Simulation summary

BaCO3 in R3m (+1.5% axial strain in the [0001] direction) was studied in DFT (PBEsol), where its Hill shear modulus equals 23.95 GPa, its aggregate Young's modulus Y (VRH) equals 61.67 GPa, its elastic tensor component C11 equals 122.1 GPa, its elastic tensor component C12 equals 43.87 GPa and its elastic tensor component C13 equals 34.95 GPa.
B2 AgMg in Pm-3m was studied in PET-OMAD-S (machine-learned potential), where its Hill shear modulus equals 27.13 GPa, its aggregate Young's modulus Y (VRH) equals 71.72 GPa, its elastic tensor component C11 equals 80.29 GPa, its elastic tensor component C12 equals 60.40 GPa, its elastic tensor component C44 equals 51.65 GPa and its Γ-point frequency of the computational cell's topmost phonon branch equals 245.4 1/cm. As measured, it has a C11 of 85.35 GPa (beta', single crystal, 200 K), a C12 of 56.35 GPa (beta', single crystal, 300 K) and a C44 of 47.5 GPa (at 300 K, by ultrasonic pulse-echo, on a single crystal).